r2SCAN meta-GGA predicts that a neutral vacancy on the Mn sublattice (VMn) in Al3Mn2 (P4_132, #213) (μ_Mn at the Mn-rich limit) has a unrelaxed formation energy of 1.22 eV and a change of net moment of 3.3 μB.
r2SCAN meta-GGA gives Tb3InN (Pm-3m) a highest mode slope of 8.0 cm-1/GPa, a highest mode Gruneisen parameter of 1.87, a least Gruneisen parameter of modes from 50 cm-1 of 0.6 and a bulk modulus of 93 GPa.
HSE06 hybrid DFT gives InPt2Y (P2_1/m, #11) (remark: doubtful: it includes the strain energy of another functional's geometry) a formation energy of -1.08 eV/atom.
r2SCAN+rVV10 gives NbNa2I6 (R-3, #148) an energy above hull of 35 meV/atom, a cohesive energy of 2.91 eV/atom, a density of 4.55 g/cm³ and a formation energy with spin-orbit coupling of -0.926 eV/atom.
HSE06 hybrid DFT gives BeZnGe2As4 (I-4) a formation energy of -0.23 eV/atom.
PBE0 gives the Al-Sr pair (AlHf–SrHf) in monoclinic hafnium(IV) oxide (P2_1/c, #14) a metastable transition level above valence band (-2/-3) of 2.35 eV.
r2SCAN meta-GGA gives metatelluric acid (Pc, #7) a r2SCAN gap without the coupling of 2.65 eV.
r2SCAN meta-GGA predicts that RhAsS (Pca21) has a volume of 16.3 Å³/atom.
r2SCAN meta-GGA gives a native O interstitial (O_i) in Ga2Ra2O5 (Pbca, #61) a binding energy of one added O atom of -1.91 eV, a volume that one added O atom takes up of 8.0 Å³ and a change of the cell's net moment with one O atom added of 2 μB.
r2SCAN meta-GGA predicts that NpIr2B2C (I4/mmm) has a nearest neighbours (B–C) of 1.52 Å, a nearest neighbours (Ir–B) of 2.20 Å and a nearest neighbours (Np–C) of 2.70 Å.
DFT (PBE) predicts that CsGeI3 (R3m) has a volume of 45.8 Å³/atom. Experiment gives it a volume of 42.79 Å³/atom (293 K, diffraction).
r2SCAN meta-GGA predicts that the S 2p core level of SrLi2GeS4 (I-42m, #121) (reference: 2H-TaS2, in space group 194) has a binding energy from the valence band top of 160.59 eV, a binding energy shift of -0.22 eV, an initial state part of the shift of -1.18 eV and a screening part of the shift of 0.96 eV.